Simulation summary

Compound; Space group; Case; Theory; Result; expt.
clinopyroxene cobalt metagermanate; -; (001)-oriented surface, top layer O, then O, O and Ge, from the bulk band edges; r2SCAN+U; surface ionization potential (IP) 6.84 eV; -
rock-salt ScAs; Fm-3m; -; r2SCAN+rVV10; enthalpy of formation -1.61 eV per atom; formation enthalpy = -1.39 eV/atom (298 K, thermochemical tables)